First-principles data

When LaPt$_4$Au (space group Cmmm) (element: La) is calculated with PET-MAD, harmonic (on a structure that the potential relaxed and DFT didn't), the ω$_{upper}$/ω$_{lower}$ of the lowest phonon gap (MLIP, 1 if none) is 1, the MLIP zero-point energy E$_{ZPE}$ is 18.9 meV/atom, the vibrational entropy at 298 K by a learned potential is 276.6 J/(mol K), the harmonic vibrational heat capacity at T = 298 K using a machine-learning force field (MLFF) is 145.8 J/(mol K), the average vibrational frequency of La from a machine-learning potential is 83 cm-1 and the MLIP-predicted per-axis RMS thermal displacement of La atoms at 298 K is 0.106 Å.
We ran PBEsol, harmonic on Li$_2$SrS$_2$ (space group P$\bar{3}$m1) and found that its ω$_{upper}$/ω$_{lower}$ for the first phonon band gap (PBEsol, 1 if none) is 1, its ZPE (PBEsol) is 43.8 meV/atom and its PBEsol vibrational entropy S$_{vib}$ at 298 K is 129.0 J/(mol K).
When KYS$_2$ (space group R$\bar{3}$m) is calculated with PET-OMAD-S (machine-learned potential), the lowest ω$_{opt}$(Γ) (< 0 if imaginary) is 102.5 cm-1, the average linear CTE at 300 K is 16.48 ×10⁻⁶ K⁻¹, the basal-plane linear expansion coefficient α$_⊥$ at 300 K is 14.92 ×10⁻⁶ K⁻¹, the linear expansion coefficient α$_{∥c}$ at 300 K is 19.59 ×10⁻⁶ K⁻¹, the heat-capacity-weighted average of the mode Grüneisen parameters at 300 K is 1.404 and the C$_p$ at 300 K is 95.52 J/(mol K).
We ran PET-OMAD-S (machine-learned potential) on HfNi$_2$Si$_2$ (space group I4/mmm) and found that its lowest ω$_{opt}$(Γ) (< 0 if imaginary) is 141.9 cm-1, its average linear CTE at 300 K is 12.38 ×10⁻⁶ K⁻¹, its heat-capacity-weighted average of the mode Grüneisen parameters at 300 K is 2.382, its C$_p$ at 300 K is 111.80 J/(mol K) and its S at 298.15 K is 133.75 J/(mol K).
When rock-salt lithium bromide (LiBr) (space group Fm$\bar{3}$m) is calculated with DFT-PBEsol, the average linear CTE at 300 K is 43.62 ×10⁻⁶ K⁻¹, the heat-capacity-weighted average of the mode Grüneisen parameters at 300 K is 1.918, the C$_p$ at 300 K is 50.66 J/(mol K) and the S at 298.15 K is 71.96 J/(mol K). As measured, it has a linear thermal expansion coefficient of 49.8 10⁻⁶/K (300 K), a Grüneisen parameter of 1.7 (298.15 K, thermodynamic), a heat capacity of 49.059 J/(mol K) (298.15 K, from polynomial fit to data) and a standard entropy of 74.3 J/(mol K) (298 K).
When CaF2 (space group Fm-3m) is calculated with DFT-PBEsol, the lowest ω$_{opt}$(Γ) (< 0 if imaginary) is 254.0 cm-1, the average linear CTE at 300 K is 18.50 ×10⁻⁶ K⁻¹, the heat-capacity-weighted average of the mode Grüneisen parameters at 300 K is 1.786, the C$_p$ at 300 K is 67.59 J/(mol K) and the S at 298.15 K is 69.18 J/(mol K). Experimentally, it has a linear thermal expansion coefficient of 18.9 10⁻⁶/K (300 K), a Grüneisen parameter of 1.7 (derived from expansion, compressibility and heat capacity), a heat capacity of 67.03 J/(mol K) (fluorite, 298 K) and a standard entropy of 68.5 J/(mol K) (298 K).
We ran PBEsol, harmonic, at constant volume on Ba$_3$SnO (space group P6$_3$/m) (element: Ba) and found that its PBEsol harmonic phonon heat capacity C$_V$ at 298 K is 121.0 J/(mol K).
We ran DFT-PBEsol on K2PtC2 (space group P-3m1) and found that its S at 298.15 K is 165.70 J/(mol K).
When aluminum antimonide (AlSb) is calculated with PET-OMAD-S (machine-learned potential), the average linear CTE at 300 K is 2.590 ×10⁻⁶ K⁻¹, the heat-capacity-weighted average of the mode Grüneisen parameters at 300 K is 0.299, the C$_p$ at 300 K is 45.50 J/(mol K) and the S at 298.15 K is 65.04 J/(mol K). As measured, it has a linear thermal expansion coefficient of 3.7 10⁻⁶/K (zincblende, 300 K), a Grüneisen parameter of 0.6 (high-temperature value, thermal expansion), a heat capacity of 46.4 J/(mol K) (zincblende, 298.15 K) and a standard entropy of 64.9 J/(mol K) (cubic, 298 K).
We ran PBEsol, quasi-harmonic to first order, at constant pressure on SrHf(BO$_3$)$_2$ (space group R$\bar{3}$) and found that its C$_p$ at 300 K (PBEsol) is 165 J/(mol K).
When Sm$_2$ThAlC (space group P4/mmm) is calculated with PET-OMat, quasi-harmonic to first order, at constant pressure, on a structure that the potential relaxed and DFT didn't, the MLIP-predicted specific heat at constant pressure at 300 K is 117.5 J/(mol K).
When SiC$_7$ (space group P$\bar{4}$3m) is calculated with DFT-PBEsol, the average linear CTE at 300 K is 1.796 ×10⁻⁶ K⁻¹, the heat-capacity-weighted average of the mode Grüneisen parameters at 300 K is 0.831, the C$_p$ at 300 K is 74.448 J/(mol K) and the S at 298.15 K is 34.648 J/(mol K).
When TaP (space group I41md) (at 8 GPa) is calculated with PET-OMAD-S (machine-learned potential), the lowest ω$_{opt}$(Γ) (< 0 if imaginary) is 142.4 cm-1, the average linear CTE at 300 K is 5.340 ×10⁻⁶ K⁻¹, the heat-capacity-weighted average of the mode Grüneisen parameters at 300 K is 1.577, the C$_p$ at 300 K is 42.96 J/(mol K) and the S at 298.15 K is 47.68 J/(mol K).
When wurtzite boron nitride (BN) is calculated with PET-OMAD-S (machine-learned potential), the average linear CTE at 300 K is 1.721 ×10⁻⁶ K⁻¹, the heat-capacity-weighted average of the mode Grüneisen parameters at 300 K is 0.783, the C$_p$ at 300 K is 17.118 J/(mol K) and the S at 298.15 K is 7.292 J/(mol K). Experiment gives BN (P63mc) a linear thermal expansion coefficient of 2.7 10⁻⁶/K (wurtzite (w-BN)) and a heat capacity of 16.63 J/(mol K) (wurtzite, 298 K). Experiment gives BN (phase not stated) a standard entropy of 14.81 J/(mol K) (298.15 K).
When cesium zirconium iodide (Cs2ZrI6) (space group Fm$\bar{3}$m) (element: Cs) is calculated with r2SCAN+rVV10, harmonic, at constant volume, the harmonic heat capacity at 298 K by r2SCAN is 221.4 J/(mol K).
When potassium (K) (space group Im$\bar{3}$m) is calculated with DFT-PBEsol (remark: doubtful), the average linear CTE at 300 K is 62.57 ×10⁻⁶ K⁻¹, the heat-capacity-weighted average of the mode Grüneisen parameters at 300 K is 1.189, the C$_p$ at 300 K is 27.04 J/(mol K) and the S at 298.15 K is 62.30 J/(mol K). In the lab, K (Im-3m) shows a linear thermal expansion coefficient of 83.3 10⁻⁶/K (bcc, 273 to 323 K), a Grüneisen parameter of 1.4, a heat capacity of 29 J/(mol K) (273 K) and a standard entropy of 64.63 J/(mol K) (298 K).
We ran DFT-PBEsol on antifluorite sodium selenide (Na2Se) and found that its average linear CTE at 300 K is 26.68 ×10⁻⁶ K⁻¹, its heat-capacity-weighted average of the mode Grüneisen parameters at 300 K is 1.321, its C$_p$ at 300 K is 74.16 J/(mol K) and its S at 298.15 K is 111.42 J/(mol K).
When α-tin (Sn) (space group Fd$\bar{3}$m) is calculated with DFT-PBEsol, the average linear CTE at 300 K is 5.619 ×10⁻⁶ K⁻¹, the heat-capacity-weighted average of the mode Grüneisen parameters at 300 K is 0.606, the C$_p$ at 300 K is 24.27 J/(mol K) and the S at 298.15 K is 44.04 J/(mol K). When Sn (Fd-3m) is measured, the linear thermal expansion coefficient is 4.7 10⁻⁶/K (295 K, X-ray powder diffraction), the heat capacity is 25.9 J/(mol K) (grey, 298 K) and the standard entropy is 44.8 J/(mol K) (gray, diamond, 298 K, third-law calorimetry). When Sn (I41/amd) is measured, the Grüneisen parameter is 2.03.
When MgAl2Ge2 (space group P-3m1) (element: Ge) is calculated with PBEsol, harmonic, the ω$_{upper}$/ω$_{lower}$ for the first phonon band gap (PBEsol, 1 if none) is 1.1, the ZPE (PBEsol) is 35.3 meV/atom, the PBEsol vibrational entropy S$_{vib}$ at 298 K is 157.5 J/(mol K), the PBEsol germanium phonon band center is 146 cm-1, the Ge-sublattice mean force constant with the PBEsol functional is 119 N/m and the Ge RMS thermal displacement per Cartesian direction at 0 K from PBEsol is 0.0461 Å.
When Ru$_3$Ni (space group P$\bar{6}$m2) is calculated with DFT-PBEsol, the S at 298.15 K is 113.56 J/(mol K).
When RbO$_3$Br (space group R3m) is calculated with DFT-PBEsol (remark: doubtful), the average linear CTE at 300 K is 54.91 ×10⁻⁶ K⁻¹, the heat-capacity-weighted average of the mode Grüneisen parameters at 300 K is 1.592, the C$_p$ at 300 K is 110.05 J/(mol K) and the S at 298.15 K is 157.60 J/(mol K). Experimentally, it has a standard entropy of 161.1 J/(mol K) (298.15 K, National Bureau of Standards evaluation).
We ran DFT-PBEsol on cubic perovskite KTO (KTaO3) and found that its average linear CTE at 300 K is 6.321 ×10⁻⁶ K⁻¹, its heat-capacity-weighted average of the mode Grüneisen parameters at 300 K is 1.467, its C$_p$ at 300 K is 101.65 J/(mol K) and its S at 298.15 K is 108.45 J/(mol K). As measured, it has a linear thermal expansion coefficient of 6.7 10⁻⁶/K (cubic perovskite, single crystal), a Grüneisen parameter of 1.4 (cubic perovskite, 298 K) and a heat capacity of 100 J/(mol K) (powder, 303.15 K, differential scanning calorimetry).
We ran harmonic phonons (r2SCAN+U, with PBEsol+U's Born charges) on wolframite nickel tungstate (NiWO4) and found that its r2SCAN+U top-to-bottom frequency ratio of the first phonon gap (1 if gapless) is 1, its r2SCAN+U ZPE is 73.2 meV/atom, its S$_{vib}$ (298 K, r2SCAN+U) is 106.2 J/(mol K) and its r2SCAN+U harmonic constant-volume heat capacity at 298 K is 109.8 J/(mol K). Experimentally, it has a standard entropy of 118 J/(mol K) (monoclinic, 298 K) and a heat capacity of 29.1 cal/(mol K).
When wurtzite zinc sulphide (ZnS) is calculated with DFT-PBEsol, the S at 298.15 K is 58.94 J/(mol K). Measurements on ZnS (F-43m) find a standard entropy of 57.7 J/(mol K) (298 K, more stable of two crystalline forms).